HSE12 predicts that Nb6CN5 (P-31m) has an average volume per atom of 10 A^3/atom. PET-OMat-S (machine-learned potential) predicts that Nb4Li3 (P6/mmm) has an average volume per atom of 17 A^3/atom. r²SCAN gives AcScHfO5 (Fdd2) an average volume per atom of 14 A^3/atom. r²SCAN predicts that a random substitutional alloy of Zr0.875Sn0.125O2 (P2_1/c) has an average volume per atom of 12 A^3/atom. GGA-PBEsol predicts that BaLiBi (P6_3/mmc) has an average volume per atom of 32 A^3/atom. GGA-PBEsol predicts that MgHg2Zn3Te6 (Cm) has an average volume per atom of 31 A^3/atom. GGA-PBEsol gives Ag2As2SeS5 (Cm) (at 3 GPa) an average volume per atom of 20 A^3/atom. HSE predicts that In2AsP (I-42d) has an average volume per atom of 27 A^3/atom. DFT-LDA predicts that Zr3TiC (Pm-3m) has an average volume per atom of 18 A^3/atom. r²SCAN+rVV10 predicts that Cd2ZnS3 (Cc) has an average volume per atom of 23 A^3/atom. HISS predicts that Ca2LaGaN (P4/mmm) has an average volume per atom of 24 A^3/atom. GGA-PBEsol gives MgZnO2 (R-3m) (+0.8% uniaxial strain along [0001]) an average volume per atom of 10 A^3/atom. r²SCAN predicts that K3(AsF6)Cl2 (C2/m) has an average volume per atom of 22 A^3/atom. optB88-vdW predicts that LaCoP (I41md) has an average volume per atom of 19 A^3/atom. r²SCAN gives Ge3Sb4O12 (I-43d) an average volume per atom of 15 A^3/atom. r²SCAN+U gives GeV2O4(OH)2 (Pnma) an average volume per atom of 10 A^3/atom. HSE gives Ca3Zn2CdS3Se3 (Cm) an average volume per atom of 27 A^3/atom. r²SCAN gives Pb8O5(AsO4)2 (C2/m) an average volume per atom of 18 A^3/atom. Experimentally, it has a volume of 17.71 Å³/atom (diffraction). GGA-PBEsol predicts that LaVNiP2 (I-4m2) has an average volume per atom of 17 A^3/atom. r²SCAN+rVV10 gives Sn2GeS3 (Pnma) an average volume per atom of 23 A^3/atom. r²SCAN predicts that Ti6VRu5 (Immm) has an average volume per atom of 15 A^3/atom. r²SCAN+U gives cobalt pyrovanadate (P2_1/c) an average volume per atom of 12 A^3/atom. Experiment gives Co2V2O7 (P21/c) a volume of 11.71 Å³/atom (diffraction). r²SCAN+rVV10 gives CsCl2 (I4/mmm) an average volume per atom of 37 A^3/atom. r²SCAN+rVV10 gives PtBiSb (P2_13) an average volume per atom of 24 A^3/atom. r²SCAN+U gives Cu2RhO2F (P-1) an average volume per atom of 12 A^3/atom. EAM (force field) gives Zr5MoCu2 (I4/mmm) (remark: doubtful: it relaxed to a cell whose proportions differ from the given one's by over 8%) an average volume per atom of 19 A^3/atom. DFT-LDA predicts that Sc2AgSn (Fm-3m) has an average volume per atom of 20 A^3/atom. HSE gives SiSn (P-6m2) (-0.8% biaxial strain in the (0001) plane) an average volume per atom of 27 A^3/atom. r²SCAN gives Sc2IrPt (P4/mmm) an average volume per atom of 17 A^3/atom. r²SCAN+D4 gives mercurous fluoride (I4/mmm) (at 8 GPa) an average volume per atom of 16 A^3/atom. Experimentally, HgF (I4/mmm) at ambient pressure has a volume of 18.25 Å³/atom (diffraction). GGA-PBEsol gives Cd4HgSSe4 (R3m) an average volume per atom of 28 A^3/atom. r²SCAN gives Y4HfAs5 (I4/m) an average volume per atom of 23 A^3/atom.